DFT results

| Crystal | Space group | Case | Functional | Remark | Result | expt. |
|---|---|---|---|---|---|---|
| C16 Al<sub>2</sub>Cu | - | at 3 GPa | PET-OMAD-S (machine-learned potential) | - | cell volume per atom 14 Å³/atom | Al2Cu (I4/mcm) at ambient pressure: volume 14.96 Å³/atom (diffraction) |
| CsPdMoF6 | Imma | - | r²SCAN+U | - | calculated density 4.61 g/cm^3 | - |
| rhombohedral Ba<sub>2</sub>YbBiO<sub>6</sub> | R-3, rhombohedral | - | r²SCAN | the magnetic order is undecided | magnetic moment per atom 0.0 μ_B/atom | - |
| tetragonal In<sub>2</sub>NAs | P-4m2, tetragonal | - | r²SCAN | - | stiffness matrix element C44 41.17 GPa; VRH Poisson's ratio 0.329; H<sub>V</sub> (empirical estimate) 5.063 GPa; isotropic aggregate V<sub>P</sub> 4.589 km s⁻¹; S-wave velocity of the polycrystalline material 2.316 km s⁻¹; elastic Debye temperature θ<sub>D</sub> 279.5 K | - |
| Cs2LaAcO4 | P-3m1 | - | DD-r²SCANH with spin-orbit coupling | - | calculated energy gap 5.0 eV | - |
| rhombohedral YAlBr<sub>6</sub> | R3, rhombohedral | - | r²SCAN | - | calculated density 3.80 g/cm^3; formation energy with respect to competing phases 22 meV per atom; cohesive energy (E<sub>coh</sub>) 3.65 eV/atom | - |
| WSe2 with 20% WS2, doped with 10^20 cm⁻³ Ta, grown at 900 °C with anion share 0.8 | - | - | VASP (PBEsol with hybrid band edges) | - | common logarithm of the number of holes per cubic centimeter 19.03; acceptor energy level 0.167 eV; dopant supersaturation -0.358 eV | - |
| monoclinic W<sub>2</sub>MoS<sub>6</sub> | Cm, monoclinic | two-dimensional (2D) nanosheet, 1 layer | MACE-MPA-0+D3(BJ) (machine-learned potential) | - | cleavage energy E<sub>cl</sub> 0.5 J m-2 | - |
| SiO<sub>2</sub> zeolite TON with 3 bridging CH<sub>2</sub> groups | - | - | Our DFT code (rVV10) | - | RI 1.495; static dielectric constant ε<sub>s</sub> 3.77; calculated density 1.90 g/cm^3 | - |
| T2-MgAl2C2 | P-3m1 | - | r²SCAN with independent particles and HSE06's gap, where absorption reaches 1 per μm | by direct transitions alone, 1.34 eV above the indirect gap | E(α = 1 μm⁻¹) 3.84 eV | - |
| sulvanite Cu3VS4 | P-43m | - | r²SCAN | - | shear modulus 28 GPa; E 70 GPa | - |
| Sb-doped GaN | - | - | VASP (PBE+U) | - | energy of the defect level above the VB edge 0.8243 eV; h⁺ capture barrier 0.306 eV; DLTS peak temp. 472 K | - |
| HfTi2Se2S4 | Cm | gap: HSE06, wavelength: 1350, thickness: 500 | an independent-particle absorption spectrum (r²SCAN+D4, shifted to HSE06's gap) | - | calculated absorption onset offset E<sub>onset</sub> − E<sub>g</sub> 0.22 eV; spread in the absorption edge across light polarizations 0.43 eV; absorption coefficient at 1350 nm 1.15 per μm; photovoltaic efficiency limit for an absorber thickness of 500 nm 17.6 % | - |
| HfZrS4 | - | sheet | GGA-PBE | - | calculated energy gap 1.2 eV | - |
| antiperovskite MgCNi<sub>3</sub> | - | +2% biaxial strain in the (001) plane | GGA-PBEsol | - | lowest ω<sub>opt</sub>(Γ) (< 0 if imaginary) 123.4 cm-1 | - |
| w-AlN | - | -0.75% uniaxial strain along [11-20] | GGA-PBE | - | static dielectric constant 9 | unstrained AlN (wurtzite, P63mc): static permittivity 8.5 (300 K) |
| orthorhombic NaSrPo<sub>3</sub> | Cmcm, orthorhombic | - | r²SCAN+rVV10, for the best-conducting or the mean polarisation | - | lowest plasmon energy for the most conductive or the average polarisation 2.58 eV | - |
| cubic W<sub>3</sub>Ag | Pm-3m, cubic | - | revTPSS | - | electronic density of states near the Fermi level (within about 0.2 eV) 0.554 states/eV per atom; ⟨v<sub>F</sub>⟩ 6.269 10⁵ m/s | - |
| guanajuatite (Bi<sub>2</sub>Se<sub>3</sub>) | - | - | HSE06 | - | calculated smallest valence-to-conduction band separation at the same k-point 1.53 eV | Bi2Se3 (trigonal layered, R-3m): band gap 0.2 eV (optical measurement) |
| hexagonal CaZn<sub>3</sub> | P6<sub>3</sub>/mmc, hexagonal | - | GGA-PBE | - | cell volume per atom 20 Å³/atom | - |
| Ge<sub>2</sub>PBr | - | two-dimensional (2D) nanosheet, under +2% of biaxial strain in its plane | GGA-PBEsol | - | electron affinity 4.5 eV | - |
| TaRe2 | P-3m1 | - | PET-OMat-S (machine-learned potential) | - | cell volume per atom 16 Å³/atom | - |
| orthorhombic Sr<sub>2</sub>LuIn<sub>3</sub>O<sub>8</sub> | Pmn2<sub>1</sub>, orthorhombic | - | an optimally tuned hybrid with spin-orbit coupling | - | calculated energy gap 4.5 eV | - |
| cubic Ca<sub>3</sub>Pd<sub>4</sub>Ge<sub>4</sub> | I-43m, cubic | - | r²SCAN | - | magnetic moment per atom 0.0 μ_B/atom | - |